r²SCAN run on benitoite-type BaSi4O9 finished: one-dimensional rms displacement of Ba atoms at 298 K = 0.093 Å, one-dimensional rms displacement of Si atoms at 298 K = 0.059 Å, one-dimensional rms displacement of O atoms at 298 K = 0.083 Å
r²SCAN run on La2Co3NiSi4 (P-4m2) finished: shear modulus = 74.8 GPa, Young's modulus E = 184 GPa, Poisson's ratio = 0.23, density = 6.39 g/cm³, B = 114 GPa, A^U = 0.86
r2SCAN+rVV10 with HSE06 band edges run on cubic GaP(100)/cubic SrN2O6(100) finished: valence band offset ΔE_v (positive if lower in SrN2O6) = 4.16 eV, conduction band offset ΔE_c (positive if lower in SrN2O6) = 0.59 eV
HSE06+SOC run on In0.9375Ga0.0625P/GaAs0.25P0.75 on GaAs(001) finished: conduction band offset ΔE_c (positive if lower in In0.9375Ga0.0625P) = 0.298 eV, valence band offset ΔE_v (positive if lower in GaAs0.25P0.75) = -0.102 eV, calculated E_g(In0.9375Ga0.0625P) = 1.45 eV, calculated E_g(GaAs0.25P0.75) = 1.65 eV
PET-OMAD-S (machine-learned potential) run on cadmium oxide (Fm-3m), +0.8% biaxial strain in the (001) plane (remark: without LO-TO splitting) finished: highest-frequency Γ mode without LO–TO splitting = 284 1/cm [experiment: unstrained CdO (rocksalt, Fm-3m): highest zone-centre phonon 262 cm⁻¹ (infrared measurements)]
r2SCAN with HSE06 band edges run on BeCdGe2P4 (I-4), substitutional O on the P site (O_P), in the growth that favours it most finished: formation energy at the VBM for charge state +1 = 2.92 eV, formation energy at the VBM for charge state 0 = 3.14 eV, formation energy at the VBM for charge state -1 = 3.79 eV
r²SCAN run on HfRh2P2 (P-3m1) finished: closest Rh–P contact distance = 2.30 Å, closest Hf–P contact distance = 2.69 Å
HSE06 run on fluoroperovskite cesium calcium fluoride, H interstitial (H_i) finished: (−/+) charge transition level above the VBM = 6.23 eV, (−/+) charge transition level below the CBM = 3.01 eV
HSE06 run on MgScCrS4 (Imma) finished: calculated VBM–CBM gap = 2.52 eV
r2SCAN+rVV10 run on CuAuBi (P-3m1) finished: copper 3d density of states at the Fermi energy per eV per copper atom = 0.098, gold 5d density of states at the Fermi energy per eV per gold atom = 0.076, bismuth 6s density of states at the Fermi energy per eV per bismuth atom = 0.026, bismuth 6p density of states at the Fermi energy per eV per bismuth atom = 0.51
r²SCAN run on TiPd8Al2 (Immm) finished: (ρλ)_max (worst transport axis) = 17.7 ×10⁻¹⁶ Ω m²
PBEsol run on ordered Cs0.5KRb0.5AuP (Pm), -1% biaxial strain in the (001) plane finished: calculated VBM–CBM gap = 0.87 eV
r2SCAN+D4 run on ordered HgTe0.5Se0.5 (Pmn21) finished: average volume per atom = 30.9 A^3/atom
PBEsol run on WSeTe, sheet (remark: doubtful) finished: average electron effective mass = 0.52 mₑ
HSE06+BSE run on Mg2SiO4 (Fddd) finished: exciton binding energy (lowest direct state) = 0.648 eV, index of refraction at 589 nm (excitons included) = 1.741 [experiment: Mg2SiO4 (forsterite, Pnma): refractive index 1.7]
r2SCAN+rVV10 run on LaCr3As3 (Pnma) finished: ΔH_f = -0.65 eV atom⁻¹